In the lab, CdCr2Se4 (Fd-3m) shows a Curie temperature of 130 K (spinel), a Curie-Weiss temperature of 204 K and a spin stiffness of 33.5 meV Å² (from 0.35 to 5 K, from the magnons' heat capacity, on a polycrystal). Within r2SCAN, spinel CdCr2Se4 (Fd-3m, #227) is found to have a Curie temperature of 169 K, a mean-field ordering temperature of 298 K, a paramagnetic Curie temperature θ_p of 298 K, a magnon bandwidth of 78 meV, a magnon stiffness of 77 meV Å² and an exchange stiffness constant of 1.2 pJ/m.